Crystal & Space group & Case & Functional & Atomic volume [Å³/atom] & measured \\
\hline
TiAl3-type VPt3 & - & +2% (100) biaxial strain & MEAM (force field) & 14.7 & unstrained VPt3 (I4/mmm): volume = 14.58 Å³/atom (diffraction) \\
monoclinic CuPtTe4 & P2/m, #10 & - & r²SCAN+rVV10 & 25.9 & - \\
rhombohedral Zr4O & R-3, #148 & - & DFT-r2SCAN & 19.1 & - \\
K2AgVS4 & Fddd & - & DFT-r2SCAN & 26.4 & volume = 26.18 Å³/atom (diffraction) \\
tetragonal NaRuO4 & I41/a, #88 & - & DFT-r2SCAN & 13.4 & - \\
monoclinic FeSb3O6 & P21/c, #14 & - & r²SCAN+U+rVV10 & 14.7 & - \\
hexagonal CuCNO & P63mc, #186 & - & DFT-PBEsol & 11.9 & - \\
LiInO2 & R-3m & - & CAM-B3LYP & 10.9 & - \\
orthorhombic InGa2N3 & Imm2, #44 & -1% (100) biaxial strain & GAM & 13.3 & - \\
cubic Ti2MoAu & Fm-3m, #225 & - & r²SCAN-L & 16.2 & - \\
Cu4AlSi & P3m1 & - & DFT-r2SCAN & 12.1 & - \\
monoclinic Sc2Hf6Zr & C2/m, #12 & - & DFT-r2SCAN & 22.9 & - \\
rhombohedral CdMoF6 & R-3, #148 & - & CHGNet 0.3.0 (machine-learned potential) & 16.6 & - \\
MnCoP & Pnma & - & DFT-r2SCAN & 11.3 & volume = 11.64 Å³/atom (diffraction) \\
calcite-type ZnCO3 & - & - & optB86b-vdW & 9.5 & volume = 9.39 Å³/atom (diffraction) \\
rhombohedral Cr3Mo3Si2 & R-3, #148 & external pressure of 7.5 GPa & SevenNet-0 (machine-learned potential) & 12.9 & - \\
rhombohedral HfHTeCl & R3m, #160 & - & r²SCAN+rVV10 & 19.7 & - \\
tetragonal Mn15O16 & I41/amd, #141 & - & r²SCAN+U & 11.1 & - \\
hexagonal NdPtSb & P63mc, #186 & - & DFT-r2SCAN & 24.4 & - \\
cubic Li3Pd & Fm-3m, #225 & - & DFT-r2SCAN & 14.5 & volume = 14.80 Å³/atom (diffraction) \\
cubic InAuSb & F-43m, #216 & - & SevenNet-0 (machine-learned potential) & 26.0 & - \\
rock-salt ZnS & Fm-3m & - & AM05 & 15.8 & ZnS (4-layer polytype, P63mc): volume = 19.81 Å³/atom (diffraction) \\
cubic PtAlGe & F-43m, #216 & - & DFT-r2SCAN & 17.3 & - \\
rock-salt ScS & Fm-3m & -1.5% uniaxial strain along [001] & LAK & 18.0 & unstrained ScS (Fm-3m): volume = 17.23 Å³/atom (diffraction) \\
rhombohedral Al3B2As5 & R3m, #160 & -1.2% (10-10) biaxial strain & r²SCANh & 18.7 & - \\
BaMgAg2V2O8 & P-3 & +1.5% uniaxial strain along [1-100] & HSE12s & 13.6 & - \\
rhombohedral Hf2TaC2 & R-3m, #166 & - & PET-OMAD-S (machine-learned potential) & 13.9 & - \\
tetragonal Zr2CoCu & P4/mmm, #123 & - & DFT-r2SCAN & 17.0 & - \\
orthorhombic Y2InO4Br & Cmcm, #63 & - & DFT-r2SCAN & 16.5 & - \\
Ga2SbP & Pna21 & - & r²SCAN+rVV10 & 23.9 & - \\
HfPt2O6 & P-31m & - & BLYP & 12.0 & - \\
orthorhombic InCrO4 & Cmcm, #63 & - & r²SCAN+U & 13.2 & - \\